* CsLa2CuSeS3 [Cmcm]: r2SCAN+rVV10 formation energy -1.9 eV per atom
* chalcopyrite cadmium tin phosphide [I-42d]: r²SCAN formation energy -0.2 eV per atom; vs experimental value: formation enthalpy -89.8 kJ/mol
* Ba2IrO6 [Fm-3m]: SCAN (remark: doubtful: it includes the strain energy of another functional's geometry) formation energy -1.8 eV per atom
* InGa3As2SbP [Pm]: r²SCAN formation energy -0.3 eV per atom
* MgCdZnS3 [P63mc]: BLYP formation energy -1.2 eV per atom
* C13H13N3O4 [P21]: r2SCAN+rVV10 formation energy -0.2 eV per atom
* La4Se3S3 [Pm], 1 + 1 superlattice: PET-OMat-S (machine-learned potential) formation energy -2.1 eV per atom
* Na4P2S6 (sodium hexathiohypodiphosphate) [C2/m]: r²SCAN formation energy -1.0 eV per atom
* zircon-type ZrSiO4: PBE0 formation energy -3.3 eV per atom; vs experimental value: formation enthalpy -2034 kJ/mol
* KAgBiCl6 [C2]: r2SCAN+rVV10 formation energy -1.2 eV per atom
* Ag2HfO3 [R3]: r²SCAN formation energy -1.9 eV per atom
* D0a Cu3Al: rev-vdW-DF2 (remark: doubtful: it includes the strain energy of another functional's geometry) formation energy -0.2 eV per atom; vs experimental value: Cu3Al (phase not stated): formation enthalpy -16.8 kcal/mol, or -0.182 eV/atom (298 K)
* Sn2Ge [P42/ncm]: r²SCAN formation energy 0.0 eV per atom
* RbKAlF5 [Pmmm]: r²SCAN formation energy -3.5 eV per atom
* Ca3PdAl3Ge2 [P-62m]: r²SCAN formation energy -0.7 eV per atom
* NaNpVCl6 [P-31c]: r2SCAN+U formation energy -2.0 eV per atom